Calculated properties

Ca$_2$TaMoO$_6$ (space group #14) | DFT-HSE06 | calculated least direct gap 2.61 eV
rhombohedral URb6S6 (space group R-3, rhombohedral) | DFT-HSE06 | calculated least direct gap 2.42 eV | calculated band gap with spin-orbit coupling 2.14 eV | calculated least direct gap with spin-orbit coupling 2.14 eV
Hg$_2$ZnBr$_6$ (space group #15) | r2SCAN+rVV10 | calculated least direct gap 2.44 eV | calculated band gap with spin-orbit coupling 2.27 eV
CuFe$_2$GeC$_2$O$_4$F$_{12}$ (space group #15) | r2SCAN+U+rVV10 | calculated least direct gap 2.19 eV
rhombohedral LaAlO3 (space group R-3c) | r2SCAN+D4 | calculated least direct gap 4.44 eV; vs experimental value: band gap 5.6 eV (single crystal, optical measurement)
Ag$_3$Fe(AsO$_4$)$_2$ (space group #12) | DFT-HSE06 | calculated least direct gap 2.64 eV
TiGeO$_4$ (space group #14) | DFT-r2SCAN | calculated least direct gap 1.95 eV
Cs$_2$Te (cesium telluride) (space group #164) | HSE06+D3 | calculated least direct gap 2.54 eV | calculated band gap with spin-orbit coupling 2.34 eV | density 4.52 g/cm³ | energy above competing phases 120 meV/atom; vs experimental value: Cs2Te (Pnma): band gap 3.3 eV, density 4.3 g/cm³ (pycnometric)
Cs(NH$_3$)NH$_2$ (space group #62) | DFT-HSE06 | calculated least direct gap 3.95 eV | calculated band gap with spin-orbit coupling 3.93 eV
Cs$_3$PuS$_3$ (space group #2) | r2SCAN+rVV10 | calculated least direct gap 0.74 eV | calculated band gap with spin-orbit coupling 0.62 eV
BiGeTe$_3$ (space group #162) | r2SCANh | calculated least direct gap 1.17 eV | density 6.18 g/cm³ | energy above competing phases -39 meV/atom
(NH4)6Sb4(SO4)3F12 (space group P3) | HSE06+D3 | calculated least direct gap 5.61 eV
Ba$_4$ZrTi$_2$SnO$_{12}$ (space group #186) | DFT-HSE06 | calculated least direct gap 4.22 eV | density 6.24 g/cm³
Ba2Hf3Se8 (space group C2/m) | DFT-HSE06 | calculated least direct gap 2.07 eV | calculated band gap with spin-orbit coupling 1.94 eV | calculated least direct gap with spin-orbit coupling 1.96 eV
Sr5ZnGa6S15 (space group Ama2) | DFT-HSE06 | calculated least direct gap 3.61 eV | calculated band gap with spin-orbit coupling 3.59 eV
GdPtSbO$_6$ (space group #149) | DFT-HSE06 | calculated least direct gap 4.22 eV | calculated band gap with spin-orbit coupling 4.07 eV
MnInWO$_6$ (space group #102) | DFT-HSE06 | calculated least direct gap 2.39 eV | calculated band gap with spin-orbit coupling 2.34 eV
FrSeO$_2$F (space group #11) | DFT-HSE06 | calculated least direct gap 5.06 eV | calculated band gap with spin-orbit coupling 5.02 eV | calculated least direct gap with spin-orbit coupling 5.02 eV
Y$_3$TaO$_7$ (space group #20) | DFT-HSE06 | calculated least direct gap 5.42 eV
SrZn(SO$_4$)$_2$ (space group #148) | DFT-HSE06 | calculated least direct gap 7.62 eV | calculated band gap with spin-orbit coupling 7.40 eV
LiLaSiO4 (space group P21/c) | DFT-HSE06 | calculated least direct gap 6.37 eV | calculated band gap with spin-orbit coupling 6.37 eV
Li$_7$Ni$_5$O$_{12}$ (space group #5) | DFT-HSE06 | calculated least direct gap 1.96 eV
Mg$_{10}$Ni$_5$Sc$_4$O$_{21}$ (space group #12) | DFT-HSE06 | calculated least direct gap 5.15 eV | energy above competing phases 51 meV/atom
AgMnIrCl$_6$ (space group #163) | DFT-HSE06 | calculated least direct gap 3.30 eV | calculated band gap with spin-orbit coupling 3.16 eV
HBO$_2$ (metaboric acid) (space group #9) | DFT-HSE06 | calculated least direct gap 9.40 eV
NaSn$_3$SbTe$_5$ (space group #160) | DFT-HSE06 | calculated least direct gap 0.30 eV | calculated band gap with spin-orbit coupling 0.05 eV | calculated least direct gap with spin-orbit coupling 0.06 eV
C$_2$H$_8$CdCl$_2$N$_4$S$_2$ (space group #31) | r2SCAN+rVV10 | calculated least direct gap 4.07 eV
Mg$_3$Cd$_5$Sb$_8$ (space group #1) | DFT-HSE06 | calculated least direct gap 1.03 eV
Na$_3$BaAs$_2$ (space group #71) | r2SCAN+rVV10 | calculated least direct gap 1.20 eV
GaSiTe (space group #166) | r2SCAN+rVV10 | calculated least direct gap 1.25 eV
InGaS$_3$ (space group #169) | DFT-HSE06 | calculated least direct gap 3.22 eV; vs experimental value: band gap 2.73 eV (imaging spectroscopic ellipsometry)
InCrCl$_4$ (space group #15) | DFT-HSE06 | calculated least direct gap 2.28 eV